- HfZrPtSe6 [P3m1, no. 156], +0.5% equibiaxial strain in (0001): optPBE-vdW volume per atom 25.5 Å³ per atom
- C6H10N2O4 [Ibam], at 4 GPa: HSE06+D3 volume per atom 7.1 Å³ per atom; vs lab value: C6H10N2O4 (Ibam) at ambient pressure: volume = 8.17 Å³/atom (293 K, diffraction)
- TmNiGa4 [Cmcm, no. 63]: DFT-r2SCAN volume per atom 16.4 Å³ per atom
- AgNaSn2I6 [R3, no. 146]: DFT-HSE06 volume per atom 40.5 Å³ per atom
- BiSbSeTe2 [P2/m]: HSE06+D3(BJ) volume per atom 29.6 Å³ per atom
- Sr4MnTiO8 [Cmmm]: r2SCAN+U volume per atom 13.2 Å³ per atom
- NaBiZn2F8 [Cmmm, no. 65]: DFT-r2SCAN volume per atom 13.8 Å³ per atom
- Sc3WO7 [C2221, no. 20]: r2SCAN+U volume per atom 11.4 Å³ per atom
- Mg4Ta2O9 [P21/c, no. 14]: DFT-HSE06 volume per atom 10.5 Å³ per atom; vs lab value: Mg4Ta2O9 (P-3c1): volume = 10.82 Å³/atom (diffraction)
- Sr2Zn3Ga [Fmmm, no. 69]: DFT-r2SCAN volume per atom 25.1 Å³ per atom
- NaCdIrH6 [F-43m, no. 216], at 2.5 gigapascals: PET-OMat-S (machine-learned potential) volume per atom 9.2 Å³ per atom
- LiTaIrAl [F-43m, no. 216], +3% equibiaxial strain in (001): PET-MAD-S 1.6 (machine-learned potential) volume per atom 14.8 Å³ per atom
- BaMg2F8 [C2/m, no. 12]: DFT-r2SCAN volume per atom 12.2 Å³ per atom
- ScPtPd2 [P4/mmm], at 5 GPa: DFT-PBEsol volume per atom 15.0 Å³ per atom
- C4H6N2S2Sn [Pmmn, no. 59], at 3 gigapascals: rVV10 volume per atom 11.9 Å³ per atom; vs lab value: C4H6N2S2Sn (Pmmn) at ambient pressure: volume = 13.92 Å³/atom (174 K, diffraction)
- Zr2IrAl3 [P63/mmc]: DFT-r2SCAN volume per atom 17.0 Å³ per atom